Simulation summary

## triclinic P15H [#2]
r2SCAN+rVV10 results
energy above hull: 0.0 meV/atom
cohesive energy: 3.48 eV/atom
density: 2.35 g/cm³

## tetragonal EuZn2Ge2 [#139]
r2SCAN meta-GGA results
quadrupole coupling size (Zn): 7.17 MHz
highest NQR line (Zn): 2.15 MHz
field gradient Vzz (Ge): 8.00 ×10²¹ V/m²
field gradient's asymmetry (Ge): 0.00
quadrupole coupling size (Ge): 37.9 MHz
highest NQR line (Ge): 6.32 MHz

## cubic Pt3Al, platinum-site germanium, substitution level 1/24
DFT (PBEsol) results
substitution energy: -0.47 eV

## V5Al2C3 [R-3m], interstitial Cu
r2SCAN meta-GGA results
binding energy of one added Cu atom: -2.16 eV
volume that one added Cu atom takes up: 11.3 Å³
change of the cell's net moment with one Cu atom added: 0.00 μB

## Sc2SbBi [P63/mmc]
rSCAN results
remark: doubtful: it includes the strain energy of another functional's geometry
energy of formation: -0.99 eV/atom

## Na6MnBr8 [Fm-3m]
r2SCAN+U+rVV10 results
energy of formation: -1.69 eV/atom

## RhSn2 [I4/mcm]
MS2 results
lattice constant a: 6.478 Å
lattice constant c: 5.662 Å
measured: a = 6.4, c = 5.64 Å (C16, above 500 C form)

## cubic ScCoRuGe [#216]
r2SCAN meta-GGA results
reflectance (450 nm): 51 %
reflectance (550 nm): 44 %
reflectance (633 nm): 52 %
reflectance (650 nm): 53 %

## rhombohedral CaSc(BO3)2 [#148]
r2SCAN meta-GGA results
reflectance (450 nm): 4 %
reflectance (550 nm): 4 %
reflectance (633 nm): 7 %
reflectance (650 nm): 7 %

## Zr2WNi [P4/mmm]
r2SCAN meta-GGA results
reflectance (450 nm): 53 %
reflectance (550 nm): 59 %
reflectance (633 nm): 59 %
reflectance (650 nm): 59 %

## GaGe14Bi [F-43m]
r2SCAN meta-GGA results
energy of formation: 0.05 eV/atom

## orthorhombic SnSbO4 [#65], at 600 kelvin
r2SCAN meta-GGA results
isochoric heat capacity: 3.03 MJ/(m³ K)

## NaSrHfNbO6 [F-43m], +2% biaxial strain in the (001) plane
DFT (PBEsol) results
remark: doubtful
hole mass (harmonic mean over directions): 1.484 m_e

## hexagonal Mo2Co3Si [#194]
r2SCAN meta-GGA results
mean spins with what they induce (Co): 0.73 μB

## monoclinic ScOF
r2SCAN+rVV10 results
shear modulus: 70 GPa
Young's modulus: 183 GPa

## trigonal ZnNbF6 [#149], (0001)-plane biaxial strain: +2.4%
DFT (PBEsol) results
lowest optical phonon at the zone centre (negative if imaginary): 109.8 cm⁻¹

## MnNbO3 [R-3c]
DFT (PBEsol) results
volume: 11.4 Å³/atom

## monoclinic Ba6PtP2 [#12]
r2SCAN+rVV10 results
remark: metallic, and in good metals electrons carry most of the heat
bulk over shear modulus: 2.53
longitudinal sound speed: 2.32 km/s
transverse sound speed: 1.18 km/s
mean sound speed: 1.32 km/s
Debye temperature: 108 K
minimum lattice thermal conductivity: 0.20 W/(m K)

## monoclinic Nb2S3 [#11]
r2SCAN meta-GGA results
volume: 18.2 Å³/atom

## Sc3In2YN6 [P-3m1]
PET-OMAD-S (machine-learned potential) results
volume: 12.1 Å³/atom

## monoclinic CaBi3S6 [#11]
r2SCAN+rVV10 results
elastic constant (C44): 12.4 GPa
elastic constant (C55): 10.1 GPa
elastic constant (C66): 18.9 GPa
elastic constant (C15): 2.3 GPa
elastic constant (C25): 2.2 GPa
elastic constant (C35): 5.2 GPa

## In0.25Ga0.75As0.125Sb0.875/GaSb heterostructure grown on GaSb(001)
HSE06+SOC results
electron barrier from the first layer into the second: 0.225 eV
hole barrier from the first layer into the second: 0.003 eV
computed first layer's gap: 0.361 eV
computed second layer's gap: 0.589 eV

## K3CaIr2O9 [P63/mmc]
r2SCAN meta-GGA results
sizes of spin moments (with spin-orbit coupling, Ir): 0.74 μB

## tetragonal Rh2PdSn [#123]
HSE06 hybrid DFT results
computed band gap: 0.00 eV

## monoclinic Mn2PdO6 [#12]
r2SCAN+U+rVV10 results
vibrational free energy (50 K): 81 meV/atom
vibrational free energy (100 K): 80 meV/atom
vibrational free energy (200 K): 75 meV/atom
vibrational free energy (298 K): 64 meV/atom
vibrational free energy (600 K): -4 meV/atom
vibrational free energy (1000 K): -146 meV/atom

## rock-salt ScS, ε_[110] = +3.6%, uniaxial
HSEsol results
volume: 17.2 Å³/atom
measured: unstrained ScS (Fm-3m): volume 17.23 Å³/atom (diffraction)

## Ia-3 Y2O3(110)/F-43m ZnTe(110) heterojunction
r2SCAN+rVV10 with HSE06 band edges results
valence offset (film less substrate): -1.63 eV
conduction offset (film less substrate): 2.02 eV

## monoclinic Ni3Ru2Pt4 [#12]
r2SCAN meta-GGA results
field gradient Vzz (Ru): -1.62 ×10²¹ V/m²
quadrupole coupling size (Ru): 18.0 MHz
highest NQR line (Ru): 4.98 MHz

## F-43m GaAs(110)/R-3m Ba3V2O8(01-12) junction
r2SCAN+rVV10 results
work of separation: 0.868 J/m²
shortest distance across: 2.02 Å
interface dipole: 2.06 eV

## Ca2CuP2 [C2/m]
r2SCAN meta-GGA results
interband ε2 (0.5 eV): 0.43
interband ε2 (0.75 eV): 0.44
interband ε2 (1 eV): 1.6
interband ε2 (1.25 eV): 3.4
interband ε2 (1.5 eV): 6.5
interband ε2 (2 eV): 6.6

## orthorhombic Y3InO6 [#36], electrons as charge carriers
HSE06+SOC results
Seebeck coefficient at 300 K (doping 1e+18 per cm³): -400 μV/K
Seebeck coefficient at 300 K (doping 1e+19 per cm³): -210 μV/K
Seebeck coefficient at 300 K (doping 1e+20 per cm³): -68 μV/K

## RaPt2O6 [P-31m]
r2SCAN meta-GGA results
sizes of spin moments (with spin-orbit coupling, Pt): 0.28 μB
sizes of spin moments (with spin-orbit coupling, O): 0.15 μB